Calculated properties

According to r2SCAN, hexagonal BaNb2O6 in P63/mcm has an atomic volume of 15.6 Å³/atom. In the lab, BaNb2O6 (P21/c) shows a volume of 13.86 Å³/atom (diffraction).
According to r2SCAN+rVV10, monoclinic Li2CeBr2Cl4 in C2/m has an atomic volume of 25.6 Å³/atom.